Calculated properties

Within PBEsol, ZrW₂ in Fd-3m, cubic (remark: without LO-TO splitting) is found to have a highest optical phonon frequency at Γ of 266 cm-1.

Within PBEsol, alpha-B₆O (remark: without LO-TO splitting) is found to have a highest optical phonon frequency at Γ of 1149 cm-1.

Within PET-MAD-S 1.6 (machine-learned potential), MgB2 in P6/mmm (on the lattice of YB2) (remark: without LO-TO splitting) is found to have a highest optical phonon frequency at Γ of 604 cm-1.

D022 VAl₃ (-2.4% [110] uniaxial strain) was studied in r2SCAN (remark: without LO-TO splitting), where its highest optical phonon frequency at Γ equals 444 cm-1.

NaCl-type YS was studied in LDA (remark: without LO-TO splitting), where its highest optical phonon frequency at Γ equals 309 cm-1.

Within PBEsol, LiBeSb in P4/nmm, tetragonal (remark: without LO-TO splitting) is found to have a highest optical phonon frequency at Γ of 491 cm-1.

Within MACE-MPA-0 (machine-learned potential), WMoCAl in P3m1, trigonal (remark: without LO-TO splitting) is found to have a highest optical phonon frequency at Γ of 478 cm-1.

Within PET-OMAD-S (machine-learned potential), ZnGeN2 in R3m (remark: without LO-TO splitting) is found to have a highest optical phonon frequency at Γ of 764 cm-1. Measurements on ZnGeN2 (Pna21) find a highest zone-centre phonon of 785.9 cm⁻¹ (single crystal, polarized micro-Raman).

Within r2SCAN, Li₂TiWO₆ in R3, rhombohedral (remark: without LO-TO splitting) is found to have a highest optical phonon frequency at Γ of 921 cm-1.

V3Co in Pm-3n was studied in PBEsol (remark: without LO-TO splitting), where its highest optical phonon frequency at Γ equals 381 cm-1.

Within PBE, w-BN in P63mc (remark: without LO-TO splitting) is found to have a highest optical phonon frequency at Γ of 1111 cm-1. In experiments on BN (hexagonal, P63/mmc), the highest zone-centre phonon is 1370 cm⁻¹ (Lorentz oscillator parameters from literature infrared data).

TiTaNb₂ in P4mm, tetragonal was studied in MACE-MPA-0 (machine-learned potential) (remark: without LO-TO splitting), where its highest optical phonon frequency at Γ equals 202 cm-1.

Within r²SCAN+D4, NbO₂Cl in P2₁/m, monoclinic (remark: without LO-TO splitting) is found to have a highest optical phonon frequency at Γ of 737 cm-1.

Within r²SCAN+rVV10, KCuI2 in I4/mcm (remark: without LO-TO splitting) is found to have a highest optical phonon frequency at Γ of 157 cm-1.

Within PBEsol, RuCu in P-6m2 (remark: without LO-TO splitting) is found to have a highest optical phonon frequency at Γ of 263 cm-1.

Lu in P6₃/mmc, hexagonal (+3% biaxial strain parallel to (0001)) was studied in MACE-MPA-0 (machine-learned potential) (remark: without LO-TO splitting), where its highest optical phonon frequency at Γ equals 66 cm-1.

Within r²SCAN+rVV10, AcBO₃ in R3m, rhombohedral (remark: without LO-TO splitting) is found to have a highest optical phonon frequency at Γ of 1265 cm-1.

Within MACE-MPA-0 (machine-learned potential), ThCo₂Si₂ in I4/mmm, tetragonal (remark: without LO-TO splitting) is found to have a highest optical phonon frequency at Γ of 360 cm-1.

Within PET-MAD-S 1.6 (machine-learned potential), TiNbSi₄ in F222, orthorhombic (remark: without LO-TO splitting) is found to have a highest optical phonon frequency at Γ of 410 cm-1.

Within r²SCAN+rVV10, RbNa₂Nb₃O₉ in Pmc2₁, orthorhombic (remark: without LO-TO splitting) is found to have a highest optical phonon frequency at Γ of 923 cm-1.

RuNiCuAl₃ in P3m1, trigonal was studied in MACE-MPA-0 (machine-learned potential) (remark: without LO-TO splitting), where its highest optical phonon frequency at Γ equals 334 cm-1.

Ti(SeO3)2 in P-3 was studied in r²SCAN+rVV10 (remark: without LO-TO splitting), where its highest optical phonon frequency at Γ equals 924 cm-1.

K2MgI4 in I4/mmm was studied in optB88-vdW (remark: without LO-TO splitting), where its highest optical phonon frequency at Γ equals 229 cm-1.

alpha′-Ag₃In in Pm-3m, cubic was studied in PBEsol (remark: without LO-TO splitting), where its highest optical phonon frequency at Γ equals 157 cm-1.

CdCl in C2/m was studied in r²SCAN+rVV10 (remark: without LO-TO splitting), where its highest optical phonon frequency at Γ equals 226 cm-1.

Na2PtCl4 in P4/m was studied in r2SCAN (remark: without LO-TO splitting), where its highest optical phonon frequency at Γ equals 330 cm-1.

Within SevenNet-l3i5+D3(BJ) (machine-learned potential), LiAsO₃ in R-3c, rhombohedral (remark: without LO-TO splitting) is found to have a highest optical phonon frequency at Γ of 862 cm-1.

Within PET-OMAD-S (machine-learned potential), MgGa₂GeN₄ in I-4, tetragonal (remark: without LO-TO splitting) is found to have a highest optical phonon frequency at Γ of 682 cm-1.

Within PBEsol, CSi3 in P-4m2 (remark: without LO-TO splitting) is found to have a highest optical phonon frequency at Γ of 625 cm-1.

2H-CuInO2 in P63/mmc was studied in PBEsol (remark: without LO-TO splitting), where its highest optical phonon frequency at Γ equals 710 cm-1. In experiments on CuInO2 (3-layer polytype, R-3m), the highest zone-centre phonon is 678 cm⁻¹ (powder, Raman).

Te₇O₁₂F₄ in P1, triclinic was studied in r²SCAN+rVV10 (remark: without LO-TO splitting), where its highest optical phonon frequency at Γ equals 798 cm-1.

rock-salt SrO in Fm-3m (+1.5% biaxial strain in the (001) plane) was studied in PBEsol (remark: without LO-TO splitting), where its highest optical phonon frequency at Γ equals 228 cm-1. Experiment gives unstrained SrO (Fm-3m) a highest zone-centre phonon of 227 cm⁻¹ (infrared dielectric response).